{"compound": "ScVO4", "space_group": "P2/c", "method": "r²SCAN", "remark": "without LO-TO splitting", "highest Γ-point phonon frequency [1/cm]": 864, "experiment": "ScVO4 (I41/a): highest zone-centre phonon = 826.1 cm⁻¹ (powder, Raman)"}
{"compound": "C₉H₈Cl₃NO₂", "space_group": "#2", "method": "r2SCAN+rVV10", "hole mass mh at 13 degrees from [011] [m₀]": 4.7, "hole effective mass at 3° from the normal to the bc plane [m₀]": 17, "hole effective mass mh* at 14° from [010] [m₀]": 37}
{"compound": "Ca5Mn4O9", "space_group": "Cm", "method": "r2SCAN+U", "net spin moment [Bohr magnetons per atom]": 0.00}
{"compound": "Ca₂SF₂", "space_group": "#164", "method": "AFQMC", "cohesive energy [eV per atom]": 5.144}
{"compound": "PtNi₆Hf₂", "space_group": "#12", "method": "r²SCAN", "cell volume per atom [Å³ per atom]": 13.2}
{"compound": "CsNO2", "space_group": "P3121", "system": "Cd on Cs's site, in equilibrium with the phases into which the crystal would decompose", "method": "r2SCAN with HSE06 band edges", "remark": "further charges may be stable", "formation energy in the +1 charge state with the Fermi level at the valence band maximum [eV]": 1.36}
{"compound": "Cd₃MgS₃Se", "space_group": "#156", "method": "PET-MAD-S 1.6 (machine-learned potential)", "cell volume per atom [Å³ per atom]": 25.5}
{"compound": "Ga₈ZnPt₆", "space_group": "#148", "method": "r²SCAN", "⟨q_Bader⟩(Pt) [e]": -1.13, "⟨q_Bader⟩(Zn) [e]": 0.63, "⟨q_Bader⟩(Ga) [e]": 0.77}